Compound  Space group  System  Method  Remark  Result  observed
CoPS3  C2/m, monoclinic  -  revTPSS  it relaxed far from the starting structure  lattice parameter along the a axis 5.725 Å; cell length b 9.921 Å; c-axis length 8.202 Å; beta 104.84 °  a = 5.897, b = 10.216, c = 6.664 Å (monoclinic layered, single crystal, 250 K, single-crystal neutron diffraction, on the paper's own axes)
Ti2VMo2  -  (0001) film, about 14 Å thick (on the ordered crystal's own axes)  DFT-PBEsol  -  lattice parameter along the a axis 4.379 Å; mean nearest-neighbor separation 2.580 Å; out-of-plane distance between the outermost atoms 12.22 Å  -